According to PET-OMat-S (machine-learned potential), Zn<sub>6</sub>SeTe<sub>5</sub> (P-4m2, no. 115) has an atomic volume of 28.5 Å³ per atom.
According to PBEsol, In<sub>5</sub>AlP<sub>4</sub>As<sub>2</sub> (P3m1, no. 156) (+1.6% isotropic strain within the (0001) plane) has an atomic volume of 26.0 Å³ per atom.
According to PET-OMat-S (machine-learned potential), TaAlSi (P3<sub>2</sub>12, no. 153) has an atomic volume of 15.6 Å³ per atom.
At the r2SCAN level, LiOsO<sub>3</sub> (R-3c, no. 167) shows an atomic volume of 9.9 Å³ per atom.
At the r2SCAN level, Hf<sub>4</sub>CuIn (P4/mmm, no. 123) shows an atomic volume of 20.3 Å³ per atom.
According to CHGNet 0.3.0 (machine-learned potential), Ba<sub>3</sub>FeTa<sub>2</sub>O<sub>9</sub> (P-3m1, no. 164) (-3% isotropic strain within the (0001) plane) has an atomic volume of 13.9 Å³ per atom.
According to r2SCAN, TiCrSi (P-62m, no. 189) has an atomic volume of 13.8 Å³ per atom.
According to r2SCAN, Mg<sub>6</sub>Se<sub>5</sub>S (C2/m, no. 12) has an atomic volume of 20.0 Å³ per atom.
According to PBEsol, LiAgAl<sub>2</sub>Sn<sub>2</sub>Se<sub>8</sub> (Imm2, no. 44) has an atomic volume of 23.3 Å³ per atom.
According to r2SCAN, calcium fluorosilicate (P42/mcm) has an atomic volume of 11.3 Å³ per atom.
At the LDA level, ordered Hf<sub>0.5</sub>Zr<sub>0.5</sub>IrCoIn (P-4m2, no. 115) shows an atomic volume of 15.5 Å³ per atom.
At the r2SCAN+rVV10 level, Ti2ZrSe2Te4 (P3m1) shows an atomic volume of 27.8 Å³ per atom.
According to SevenNet-0 (machine-learned potential), Ni<sub>2</sub>PdIn<sub>4</sub> (R-3m, no. 166) has an atomic volume of 19.5 Å³ per atom.
According to rVV10, C14H8Fe2N6O4S4 (P-1) (at 6 GPa) (remark: doubtful: the cell isn't fully relaxed) has an atomic volume of 10.2 Å³ per atom. In the lab, C14H8Fe2N6O4S4 (P-1) at ambient pressure shows a volume of 12.81 Å³/atom (273 K, diffraction).
According to r2SCAN, Sr3Ag2Zn9 (Immm) has an atomic volume of 20.2 Å³ per atom.
According to PBEsol, TiCoPtAl (Pmma, no. 51) has an atomic volume of 13.6 Å³ per atom.
According to r2SCAN+rVV10, Cu3Sc5In2S10 (P3m1) has an atomic volume of 19.7 Å³ per atom.
At the MACE-MPA-0 (machine-learned potential) level, MoCoSi<sub>4</sub> (R-3m, no. 166) shows an atomic volume of 14.0 Å³ per atom.
According to PET-OMAD-S (machine-learned potential), ordered BaCoSi<sub>0.25</sub>Ge<sub>0.75</sub> (I4mm, no. 107) has an atomic volume of 26.2 Å³ per atom.
At the r2SCAN level, Hf3Zr2 (Cmcm) shows an atomic volume of 22.8 Å³ per atom.
According to r2SCAN, BaY3(BO3)4 (R32) has an atomic volume of 13.3 Å³ per atom.
According to r2SCAN, Ca<sub>3</sub>Ag<sub>2</sub>Al<sub>7</sub> (R-3m, no. 166) has an atomic volume of 20.2 Å³ per atom. When it is measured, the volume is 20.31 Å³/atom (diffraction).
At the WC level, YNiZn<sub>4</sub> (F-43m, no. 216) shows an atomic volume of 15.4 Å³ per atom.
At the r2SCAN level, Ti<sub>2</sub>GeO<sub>6</sub> (P4<sub>2</sub>/mnm, no. 136) shows an atomic volume of 10.1 Å³ per atom.
At the PET-OMAD-S (machine-learned potential) level, ordered PbS<sub>0.6</sub>Se<sub>0.4</sub> (C2/m, no. 12) shows an atomic volume of 26.8 Å³ per atom.
At the r2SCAN level, K<sub>2</sub>OsNCl<sub>5</sub> (Pnma, no. 62) shows an atomic volume of 25.0 Å³ per atom. Measurements on it find a volume of 24.82 Å³/atom (diffraction).
At the vdW-DF2 level, YGaI (P-3m1, no. 164) shows an atomic volume of 31.7 Å³ per atom.
According to r2SCAN, TiAl (P63/mmc) has an atomic volume of 16.6 Å³ per atom.
According to PET-OMat-S (machine-learned potential), BaSnTe<sub>2</sub> (R-3m, no. 166) has an atomic volume of 38.9 Å³ per atom.
At the PBEsol level, Zr<sub>2</sub>CAs (R3m, no. 160) shows an atomic volume of 16.0 Å³ per atom.
According to r2SCAN+rVV10, La6PtBi2 (P-62m) has an atomic volume of 32.3 Å³ per atom.
According to r2SCAN, La<sub>2</sub>Pt<sub>8</sub>Sb (Amm2, no. 38) has an atomic volume of 19.9 Å³ per atom.